DFT results

Crystal, Space group, Case, Theory, Remark, Result
monoclinic Al2SSe2, Cc, on the lattice of Ga2SSe2, DFT-PBEsol, -, low-frequency dielectric constant 9
orthorhombic Fr5NbO4F2, Amm2, -, r2SCAN+rVV10, -, E_above_hull 31 meV per atom; crystal density 6.64 g/cm³; spin-orbit-corrected formation energy per atom -2.491 eV per atom
monoclinic ordered CuAlTe1.5Se0.5, C2, "substitutional N on the Se site, in the growth that favours it most", r2SCAN+rVV10 with HSE06 band edges, -, "formation energy (charge 0, Fermi level at VBM) 2.92 eV; formation energy (charge -1, Fermi level at VBM) 2.98 eV"
hafnon (hafnium silicate), -, vacancy–H defect pair (v_Hf–H_i), DFT-HSE06, v_Hf–H_i(-5) may not be converged, (−5/−3) defect level above the top of the valence band 6.77 eV; (−5/−3) defect level below the bottom of the conduction band 0.47 eV
tetragonal Ba8Hf3Sb4O24, I4/mmm, -, DFT-r2SCAN, -, E_above_hull 0.0 meV per atom; E_coh 5.79 eV per atom; crystal density 7.34 g/cm³; spin-orbit-corrected formation energy per atom -2.866 eV per atom
monoclinic CuScW2O8, C2/c, -, DFT-r2SCAN, -, oxygen 2p occupation number per atom 4.9; occupied O 2p band center relative to the valence band maximum -5.17 eV
cubic Ba4SrSn3O12, Im-3m, -, DFT-r2SCAN, -, zz component of the Ba electric-field-gradient tensor in its principal axis system 3.22 ×10²¹ V/m²; EFG asymmetry (Ba) 0.00; magnitude of CQ(Ba) 18.4 MHz; highest zero-field quadrupole resonance frequency of the Ba nuclei 9.20 MHz; zz component of the Sr electric-field-gradient tensor in its principal axis system 0.00 ×10²¹ V/m²; zz component of the Sn electric-field-gradient tensor in its principal axis system -23.8 ×10²¹ V/m²
orthorhombic CaRhGa2, Cmcm, -, DFT-r2SCAN, -, rhodium 4d occupation number per atom 8.5; centre of gravity of the occupied Rh 4d states with respect to the Fermi energy -2.51 eV; gallium 4s occupation number per atom 1.2; centre of gravity of the occupied Ga 4s states with respect to the Fermi energy -6.47 eV; gallium 4p occupation number per atom 2.3; centre of gravity of the occupied Ga 4p states with respect to the Fermi energy -2.81 eV
trigonal Sn2P2Te5, P-3m1, -, DFT-HSE06, -, calculated energy gap 0.2 eV
rhombohedral BaSrPdAl, R3m, -, r2SCAN+rVV10, -, real relative permittivity (n² − k²) at 633 nm -8.3; imaginary part of the dielectric function at 633 nm 7.9
hexagonal dinickel boride, P63/mmc, -, HSEsol, -, electronic density of states near the Fermi level (within about 0.4 eV) 0.378 states/eV per atom
Cd2HgS3, Cc, -, DFT-r2SCAN, -, Debye temperature derived from elastic moduli 193.8 K
orthorhombic Ni5Ir2Ga, Fmmm, -, r2SCAN + spin-orbit coupling, -, net spin magnetization 0.52 T
orthorhombic BeZnSe2, Pna21, at 6 GPa, DFT-PBEsol, -, softest optical mode frequency at q = 0 (negative if unstable) 60.32 cm^-1; direction-averaged optical dielectric constant 6.743; n∞ (orientational average) 2.597
tetragonal TiVSi, P4/nmm, -2% uniaxial strain along [100], MACE-MPA-0 (machine-learned potential), -, softest optical mode frequency at q = 0 (negative if unstable) 153.4 cm^-1
La2TiO5 (100)/SnO (001) junction, -, -, r2SCAN+rVV10, -, W_sep 0.59 J/m²; smallest cross-interface atomic separation 2.75 angstrom; interface dipole -0.93 eV
TiNb2Ge6, C222, -, DFT-r2SCAN, -, DOS at EF 0.23 per eV per atom
Ba6Te5Se, C2/m, at 600 K, r2SCAN+rVV10, -, "phonon thermal conductivity (κph) 2.3 W/m·K; lattice thermal conductivity κ_pure of isotopically pure material 2.3 W/m·K; lattice thermal conductivity including grain-boundary scattering (100 nm grains) 1.8 W/m·K; phonon thermal diffusivity 2.3 mm²/s; volumetric specific heat at constant volume 0.98 MJ/(m³ K); anharmonic linewidth/frequency (heat-capacity-weighted, %) 2.7"
tetragonal ordered TiMnAl1.5Ga0.5, I4mm, -, PBEsol+DMFT, -, largest screened d-shell local moment in the paramagnetic phase 2.396 μ_B; max. d-shell μ_inst 2.846 μ_B
C10Br8N2, P21/c, -, rVV10, -, softest optical mode frequency at q = 0 (negative if unstable) 16.57 cm^-1
rhombohedral NaLi2PBr6, R-3, -, r2SCAN+D3(BJ)-ATM, -, softest optical mode frequency at q = 0 (negative if unstable) 67.65 cm^-1; direction-averaged optical dielectric constant 4.025; n∞ (orientational average) 2.006; birefringence (ne − no) -0.193
monoclinic Ba2Ca(BO3)2, C2/m, -, "a hybrid's calculation of manganese's light (HSE06 ΔSCF on r2SCAN+U's structure, scaled to measurement)", -, Mn²⁺ emission energy 2.05 eV
Be2SiO4, R-3, temperature: 300, Boltzmann equation in r2SCAN, -, "κl,avg (300 K, phonon BTE, r2SCAN) 60.80 W/m·K; κ_lat along the lowest-conductivity axis (T = 300 K, r²SCAN) 50.8 W/m·K; highest-to-lowest directional ratio of lattice thermal conductivity κl at 300 K obtained by solving the BTE with r2SCAN force constants 1.59; r2SCAN BTE mode-averaged phonon linewidth normalized by frequency at 300 K 0.31 %; Wigner coherence term as a fraction of the total lattice thermal conductivity at 300 K (r2SCAN, Boltzmann transport) 1.44 %"
tetragonal CuPSe3, P42/mnm, -, DFT-r2SCAN, -, E_form -0.1 eV per atom